Simulation summary

| crystal | symmetry | system | functional | remark | result | observed |
|---|---|---|---|---|---|---|
| amorphous NiMo (atomic ratio Ni:Mo = 55:45) | - | - | r²SCAN | a learned potential made the glass | phonon contribution to the entropy at 300 K 3.81 k_B per atom; ZPE 33.9 meV atom⁻¹ | - |
| Y₂Fe₂Al | Immm | - | r²SCAN | - | E_hull 109 meV atom⁻¹; cohesive energy of the solid 4.33 eV/atom; N(EF) 0.68 per eV per atom; bare electronic specific heat coefficient γ 8.05 mJ/(mol K²); mass density 5.24 g/cm³ | - |
| V₂W₄Mo | P1 | - | r²SCAN | - | E_hull 14 meV atom⁻¹; cohesive energy of the solid 6.78 eV/atom; N(EF) 0.45 per eV per atom; bare electronic specific heat coefficient γ 7.35 mJ/(mol K²); mass density 14.68 g/cm³; heat of formation with spin-orbit effects included -0.076 eV/atom | - |
| LaNiAl | P21/c | - | r²SCAN | - | E_hull 0.0 meV atom⁻¹; cohesive energy of the solid 4.59 eV/atom; N(EF) 0.38 per eV per atom; bare electronic specific heat coefficient γ 2.70 mJ/(mol K²); mass density 5.85 g/cm³ | LaNiAl (phase not stated): Sommerfeld coefficient = 1.899 mJ/(mol K²) (heat capacity) |
| Sr₂AgGa₄Ge₃ | P-4m2 | - | r²SCAN | - | E_hull 71 meV atom⁻¹; cohesive energy of the solid 3.30 eV/atom; N(EF) 0.30 per eV per atom; bare electronic specific heat coefficient γ 7.1 mJ/(mol K²); mass density 5.96 g/cm³ | - |
| Pd₈Ga₂S | C2/m | - | r²SCAN | - | E_hull 34 meV atom⁻¹; cohesive energy of the solid 4.19 eV/atom; N(EF) 0.39 per eV per atom; bare electronic specific heat coefficient γ 10.0 mJ/(mol K²); mass density 10.34 g/cm³ | - |
| amorphous Sn–In–Ga–O (15.8 at.% Sn, 12.2 at.% In, 8.8 at.% Ga and 63.2 at.% O) | - | - | r2SCAN+rVV10 | a learned potential made the glass | phonon contribution to the entropy at 300 K 2.44 k_B per atom; ZPE 66.7 meV atom⁻¹ | - |
| Pd₂AgAs | Cmcm | - | r²SCAN | - | E_hull 35 meV atom⁻¹; cohesive energy of the solid 3.73 eV/atom; N(EF) 0.33 per eV per atom; bare electronic specific heat coefficient γ 3.12 mJ/(mol K²); mass density 10.07 g/cm³ | - |
| Pd₆CuAg₂ | C2/m | - | r²SCAN | - | E_hull 16 meV atom⁻¹; cohesive energy of the solid 3.85 eV/atom; N(EF) 0.96 per eV per atom; bare electronic specific heat coefficient γ 20.43 mJ/(mol K²); mass density 11.24 g/cm³ | - |
| Rh₅In₃ | Cmmm | - | r²SCAN | - | E_hull 70 meV atom⁻¹; cohesive energy of the solid 4.62 eV/atom; N(EF) 0.66 per eV per atom; bare electronic specific heat coefficient γ 12.40 mJ/(mol K²); mass density 11.26 g/cm³ | - |
| Sc₂FeGa₄Sn₂ | I4/mmm | biaxial ε∥ = -0.75%, (001) plane | PBEsol+DMFT | - | Sommerfeld constant 6.174 mJ/(mol K²) | - |
| Pt₅Zn₆ | Immm | - | r²SCAN | - | E_hull 28 meV atom⁻¹; cohesive energy of the solid 3.96 eV/atom; N(EF) 0.22 per eV per atom; bare electronic specific heat coefficient γ 5.6 mJ/(mol K²); mass density 13.87 g/cm³; heat of formation with spin-orbit effects included -0.541 eV/atom | - |
| Ag₆AlSn | P4/mmm | - | r²SCAN | - | E_hull 56 meV atom⁻¹; cohesive energy of the solid 2.99 eV/atom; N(EF) 0.29 per eV per atom; bare electronic specific heat coefficient γ 5.44 mJ/(mol K²); mass density 9.28 g/cm³; heat of formation with spin-orbit effects included 0.017 eV/atom | - |
| Sr₂ThHfP₄ | P2/m | - | r2SCAN+rVV10 | - | E_hull 43 meV atom⁻¹; cohesive energy of the solid 5.36 eV/atom; N(EF) 0.008 per eV per atom; bare electronic specific heat coefficient γ 0.16 mJ/(mol K²); mass density 5.89 g/cm³; heat of formation with spin-orbit effects included -1.475 eV/atom | - |
| amorphous Ge5Te79Se16 | - | - | r2SCAN+rVV10 | a learned potential made the glass | phonon contribution to the entropy at 300 K 6.07 k_B per atom; ZPE 17.8 meV atom⁻¹ | - |
| Ti₂CoPd₃Ge₃ | Amm2 | - | PBEsol+DMFT | - | Sommerfeld constant 42.732 mJ/(mol K²) | - |
| chalcopyrite-type ZGP (ZnGeP2) | - | - | r2SCAN, quasi-harmonic to first order, at constant pressure, with the electrons' part, if any | - | heat capacity at constant pressure at 300 K (r2SCAN) 88.0 J/(mol K) | heat capacity = 78.4 J/(mol K) (single crystal) |
| TbBi₂O₄Cl | P4/mmm | - | r²SCAN | - | lattice vibrational entropy at 50 K 24.0 J/(mol K); lattice vibrational entropy at 100 K 72.8 J/(mol K); lattice vibrational entropy at 200 K 156.0 J/(mol K); lattice vibrational entropy at 298 K 219.2 J/(mol K); lattice vibrational entropy at 600 K 347.2 J/(mol K); lattice vibrational entropy at 1000 K 446.4 J/(mol K) | - |
| YAg₈Ga₄ | I4/mmm | - | r²SCAN | - | E_hull 49 meV atom⁻¹; cohesive energy of the solid 3.10 eV/atom; N(EF) 0.31 per eV per atom; bare electronic specific heat coefficient γ 9.6 mJ/(mol K²); mass density 8.93 g/cm³ | - |
| La2Cu3Zn4Al | P-4m2 | - | r²SCAN | - | E_hull 70 meV atom⁻¹; cohesive energy of the solid 3.19 eV/atom; N(EF) 0.71 per eV per atom; bare electronic specific heat coefficient γ 16.7 mJ/(mol K²); mass density 6.76 g/cm³ | - |
| Ba8Te4Se3S | R-3m | - | r2SCAN+rVV10 | - | heat capacity Cv at 50 K 230 J/(mol K); heat capacity Cv at 100 K 341 J/(mol K); heat capacity Cv at 200 K 382 J/(mol K); heat capacity Cv at 298 K 392 J/(mol K); heat capacity Cv at 600 K 397 J/(mol K); heat capacity Cv at 1000 K 398 J/(mol K) | - |
| Zn₃InGa₂ | C2/m | - | r²SCAN | - | E_hull 101 meV atom⁻¹; cohesive energy of the solid 1.98 eV/atom; N(EF) 0.32 per eV per atom; bare electronic specific heat coefficient γ 4.50 mJ/(mol K²); mass density 6.86 g/cm³ | - |
| 2H-tungsten diselenide (WSe2) | - | - | r2SCAN+rVV10 | - | V(300 K) 20.82 Å³ per atom; mass density at 300 K 9.09 g/cm³; static-lattice bulk modulus 39 GPa; bulk modulus of elasticity at 0 K 38 GPa; bulk modulus of elasticity at 300 K 36 GPa; isobaric heat capacity at 300 K 69.6 J/(mol K) | volume = 20.26 Å³/atom (diffraction), density = 9.2 g/cm³ (hexagonal, 298 K), bulk modulus = 72 GPa, heat capacity = 72.6 J/(mol K) (298.15 K) |
| Cr₂W | Fmmm | - | PBEsol+DMFT | - | Sommerfeld constant 5.310 mJ/(mol K²) | - |
| Zr₄Zn₂O | C2/m | - | r²SCAN | - | heat capacity Cv at 50 K 44.8 J/(mol K); heat capacity Cv at 100 K 104.3 J/(mol K); heat capacity Cv at 200 K 147.7 J/(mol K); heat capacity Cv at 298 K 161.0 J/(mol K); heat capacity Cv at 600 K 170.8 J/(mol K); heat capacity Cv at 1000 K 173.6 J/(mol K) | - |
| silver sulphide (Ag₂S) | Cmcm | - | r²SCAN | - | lattice vibrational entropy at 50 K 40.2 J/(mol K); lattice vibrational entropy at 100 K 73.2 J/(mol K); lattice vibrational entropy at 200 K 116.4 J/(mol K); lattice vibrational entropy at 298 K 144.3 J/(mol K); lattice vibrational entropy at 600 K 195.3 J/(mol K); lattice vibrational entropy at 1000 K 233.1 J/(mol K) | Ag2S (α): standard entropy = 144 J/(mol K) (298.15 K) |
| χ-WCo₃ | - | biaxial ε∥ = +1.2%, (0001) plane | PBEsol+DMFT | - | Sommerfeld constant 16.356 mJ/(mol K²) | - |
| Y11Mn12C18 | I-43m | - | r²SCAN | - | E_hull 0.0 meV atom⁻¹; cohesive energy of the solid 5.76 eV/atom; N(EF) 0.22 per eV per atom; bare electronic specific heat coefficient γ 20.9 mJ/(mol K²); mass density 5.75 g/cm³ | - |
| PtCu₂Al | P4/mmm | - | r²SCAN | - | lowest zone-center optical phonon frequency (negative if imaginary) 126.5 1/cm; isotropically averaged linear thermal expansion coefficient (TEC) at 300 K 12.16 10⁻⁶/K; macroscopic Grüneisen parameter at 300 K 2.201; constant-pressure heat capacity at 300 K 96.56 J/(mol K); entropy at 298.15 K 131.56 J/(mol K) | - |
| MgNi₂In | P6₃/mmc | (10-10) slab, film thickness 3.7 Å | PBEsol+DMFT | - | Sommerfeld constant 14.012 mJ/(mol K²) | - |
| LaCuTe2 | P2/m | - | r2SCAN+rVV10 | - | heat capacity Cv at 50 K 50.4 J/(mol K); heat capacity Cv at 100 K 81.2 J/(mol K); heat capacity Cv at 200 K 94.4 J/(mol K); heat capacity Cv at 298 K 97.2 J/(mol K); heat capacity Cv at 600 K 99.2 J/(mol K); heat capacity Cv at 1000 K 99.6 J/(mol K) | - |
| TiCrGe | Pnma | - | r²SCAN | - | E_hull 5 meV atom⁻¹; cohesive energy of the solid 4.46 eV/atom; N(EF) 0.53 per eV per atom; bare electronic specific heat coefficient γ 3.72 mJ/(mol K²); mass density 6.29 g/cm³ | - |